Simulation summary

formula, symmetry, system, theory, remark, result, expt.
V2B3N2F7, "P-6c2, No. 188", -, r2SCAN+U+rVV10, -, bulk modulus 45 GPa, -
Y8SiP6, Fm-3m, -, "a learned potential, Reuss's bound at 300 K, on a structure that the potential relaxed and DFT didn't", -, Reuss-averaged bulk modulus BR at 300 K (ML potential) 79.1 GPa, -
Ni2CoTi2Si4, "P3m1, No. 156", "neutral antisite nickel on the cobalt sublattice, 36-atom cell", r2SCAN+rVV10, -, density of electronic states g(E) within roughly 0.4 eV on either side of the Fermi level 0.256 states/eV per atom, -
zinc-blende CdS, F-43m, interstitial Fe, r2SCAN with HSE06 band edges, further charges may be stable, no-phonon line energy for hole trapping by the defect in charge state +1 1.49 eV; relaxation energy for hole capture in charge state +1 0.87 eV; average vibrational quantum for hole capture by a center of charge +1 19 meV; lower bound to the Huang-Rhys S factor for hole capture at a centre in charge state +1 45.5; classical barrier for nonradiative hole capture in charge state +1 0.11 eV; peak emission energy Eem for hole capture at charge +1 (if radiative) 0.61 eV, -
FeDy6Sb2, "P-62m, No. 189", -, r2SCAN+rVV10, -, volume 26.5 Å^3/atom, volume = 26.45 Å³/atom (diffraction)
ZnNi4Mn3, "R-3m, No. 166", -, r²SCAN, -, interband contribution to ε2 at 0.5 eV 11; interband contribution to ε2 at 0.75 eV 14; interband contribution to ε2 at 1 eV 17; interband contribution to ε2 at 1.25 eV 17; interband contribution to ε2 at 1.5 eV 17; interband contribution to ε2 at 2 eV 13, -
Al2MnY, "Cmcm, No. 63", -, r²SCAN, -, bare conduction-electron plasma energy Ep 3.63 eV; smallest principal Drude plasma energy ħω_p 3.29 eV; position of the lowest plasmon resonance 14.44 eV; −ε1/ε2 at 633 nm 0.06; opaque-surface solar absorptance α_sol 45 %; luminous transmittance T_lum for a 10 nm thin film 23 %, -
Sn2Nb3HfC2, "P3m1, No. 156", -, r²SCAN, -, hafnium 5d density of states at the Fermi energy per eV per hafnium atom 0.54; niobium 4d density of states at the Fermi energy per eV per niobium atom 0.89; tin 5s density of states at the Fermi energy per eV per tin atom 0.043; tin 5p density of states at the Fermi energy per eV per tin atom 0.22; carbon 2p density of states at the Fermi energy per eV per carbon atom 0.096, -